formula	symmetry	case	functional	remark	result	measured
MnB2O4	I-4	start: HSE06	spin-polarised G₀W₀@HSE06	-	margin from the conduction edge up to the lowest empty d level by G0W0 from HSE06 0.57 eV	-
BaAuGa	P2_13	-	r2SCAN	-	formation energy -0.74 eV per atom	-
CsSnCl3	R3m	-	r²SCAN+rVV10	-	net magnetic moment 0.00 μB per atom	-
ScGaAl2N4	R3m	-	PET-MAD-S 1.6 (machine-learned potential)	-	bulk modulus 238 GPa	-
zinc blende GaAs	F-43m	-	PBE	-	volume 23.7 Å³ per atom	volume = 22.59 Å³/atom (diffraction)
NaHF2	R-3m	-	LDA	-	volume 11.0 Å³ per atom	volume = 11.98 Å³/atom (diffraction)
YbAu2	I4/mmm	-	r²SCAN+rVV10	-	largest atomic moment 0.32 μB; magnetisation 0.00 T; size of the spin polarisation at Fermi level 0.0 %; lead of parallel spins over the best other order -6 meV per magnetic atom	-
cubic antiperovskite Li3OI	-	-	r²SCAN+rVV10	-	volume 13.9 Å³ per atom	-
MnMoF5	C2/c	-	r²SCAN+U	-	volume 18.1 Å³ per atom	-
CsAuSb	P6_3/mmc	-	r2SCAN	-	formation energy -0.45 eV per atom	-
Li2W4O13	C2	-	r2SCAN	-	formation energy -2.35 eV per atom	-
PdPtSn2	P-3m1	-	PBEsol	without LO-TO splitting	highest zone-center phonon frequency 212 cm⁻¹	-
BaC4O4	I4/mcm	-	HSE06	-	volume 14.2 Å³ per atom	volume = 13.94 Å³/atom (diffraction)
bcc Ta	-	-	PBEsol	-	bulk modulus 210 GPa	bulk modulus = 193 GPa
Li3LuBi2	I-42d	-	r2SCAN	-	energy above competing phases 63 meV/atom	-
RhIrAl2	P4/mmm	on the lattice of RhNiAl2	PBEsol	-	density of states within about 0.2 eV of the Fermi level 0.236 states/eV per atom; mean Fermi velocity 4.736 10⁵ m/s; Drude plasma energy (mean over directions) 4.634 eV; Drude plasma energy (in the basal plane) 4.710 eV; Drude plasma energy (along c) 4.480 eV; resistivity times mean free path, ρλ (mean over directions) 18.60 10⁻¹⁶ Ω m²	-
Bi2TiO5	Cmc2_1	temperature: 300	r2SCAN	-	free path beyond which half of the heat is carried at 300 K by the Boltzmann equation in r2SCAN 5.3 nm	-
Ni3Ga4	P4/mmm	-	r2SCAN	-	shear modulus 53.9 GPa; Young's modulus 145 GPa	-
BaPb2As2	P-3m1	-	PET-OMAD-S (machine-learned potential)	without LO-TO splitting	highest zone-center phonon frequency 141 cm⁻¹	-
zinc blende ZnTe	-	-	optB86b-vdW	-	volume 28.8 Å³ per atom	volume = 28.22 Å³/atom (diffraction)
CrB-type NbB	Cmcm	-	PBE	-	volume 11.5 Å³ per atom	volume = 11.39 Å³/atom (diffraction)
Rb2TcCl6	Fm-3m	-	HSE06	-	theoretical band gap 3.13 eV	-
TlAl2O2(AsO4)	I-4	-	r²SCAN+rVV10	-	theoretical band gap 3.80 eV	-
Rb2AuSn	I-42m	-	PBE	-	volume 48.9 Å³ per atom	-
GeSiC2	P3m1	-	PET-MAD-S 1.6 (machine-learned potential)	-	lowest optical phonon at the zone centre (negative if imaginary) 136.6 cm⁻¹	-
10 µm of 3C-C, doped to 2e15 cm⁻³	-	-	VASP (PBE)	an upper limit	log10 of the tunnelling current at breakdown -20 A/cm²	-
PbUO4	R-3m	-	r2SCAN	-	formation energy -2.65 eV per atom	-
HfZrO4	Pc	biaxially strained by -1.5% in the (001) plane	HSE06@PBE	-	theoretical smallest direct gap 5.866 eV	-
SrGa2Se4	I422	-	r²SCAN+rVV10	-	density 4.88 g/cm³; energy above competing phases 20 meV/atom; cohesive energy 3.90 eV/atom	-
Sr2LaInS4	Cmmm	-	r²SCAN+rVV10	-	net magnetic moment 0.00 μB per atom	-
CdIn2Se4	P3m1	-	HSE06+D3	-	theoretical band gap 0.00 eV	CdIn2Se4 (P-42m): band gap = 1.55 eV (photocurrent spectral response in a photoelectrochemical cell)
LiNdO2	I-4m2	-	r2SCAN	-	formation energy -2.93 eV per atom	-